Au4Al (I4/m) by DFT-r2SCAN => enthalpy of formation -0.19 eV atom⁻¹
Ba2BiPtO6 (Fm-3m) by DFT-PBEsol => enthalpy of formation -1.71 eV atom⁻¹
ordered SmMg1.5Zn0.5 (R-3m) by DFT-r2SCAN => enthalpy of formation -0.17 eV atom⁻¹
Hf4CN2 (I4/mmm) by DFT (LDA) => enthalpy of formation -1.72 eV atom⁻¹
MgSiS3 (R-3) by DFT (LDA) => enthalpy of formation -1.01 eV atom⁻¹
strontium nitride bromide (R-3m) by DFT-PBEsol => enthalpy of formation -1.43 eV atom⁻¹
HfZr2CN2 (P-3m1) by DFT-r2SCAN => enthalpy of formation -1.68 eV atom⁻¹
Gd2Fe6Be11 (R-3m) by DFT-r2SCAN => enthalpy of formation -0.03 eV atom⁻¹
Ba8Hf7TiO24 (P4mm) by DFT-r2SCAN => enthalpy of formation -3.62 eV atom⁻¹
LiLuZnWO6 (R3) by DFT-HSE06 => enthalpy of formation -2.42 eV atom⁻¹
γ-CuBr (F-43m) by r²SCAN+D4 => enthalpy of formation -0.30 eV atom⁻¹ [experiment: formation enthalpy -25 kcal/mol (298 K)]
scandium oxyhydroxide (Cmc2_1) by DFT-r2SCAN => enthalpy of formation -2.81 eV atom⁻¹ [experiment: ScO(OH) (orthorhombic): formation enthalpy -1093.3 kJ/mol (298 K)]
ScAlAs2 (P3m1) by DFT (LDA) => enthalpy of formation -0.62 eV atom⁻¹
ε-HfH2 (I4/mmm) by DFT-r2SCAN => enthalpy of formation -0.53 eV atom⁻¹ [experiment: formation enthalpy -142 kJ/mol, or -0.4906 eV/atom (H2 reaction calorimetry at 334 K)]
Sr8Rh5 (Pm-3m) by DFT-r2SCAN => enthalpy of formation -0.10 eV atom⁻¹
SrMoSe4 (I4_1/a) by DFT-PBE (remark: doubtful: it includes the strain energy of another functional's geometry) => enthalpy of formation -0.82 eV atom⁻¹
Rb3V2Br7 (Cmmm) by r²SCAN+U => enthalpy of formation -1.59 eV atom⁻¹
TiW3Al2C2 (P3m1) by revPBE => enthalpy of formation -0.25 eV atom⁻¹
ScPt (P213) by DFT-r2SCAN => enthalpy of formation -1.21 eV atom⁻¹ [experiment: ScPt (Pm-3m): formation enthalpy -209.6 kJ/mol, or -1.086 eV/atom]
RhIrGa2 (Fm-3m) by DFT-r2SCAN => enthalpy of formation -0.59 eV atom⁻¹
SrSnF6 (R-3) by DFT-r2SCAN => enthalpy of formation -3.32 eV atom⁻¹
ordered Mg1.5Hg0.5Rh (P4/mmm) by DFT-r2SCAN => enthalpy of formation -0.42 eV atom⁻¹
antimony sulfide (P2_1/m) by r²SCAN+rVV10 => enthalpy of formation -0.30 eV atom⁻¹ [experiment: Sb2S3 (amorphous, orange): formation enthalpy -147.3 kJ/mol (298 K)]
TaBeB2 (Pnma) by DFT-r2SCAN => enthalpy of formation -0.52 eV atom⁻¹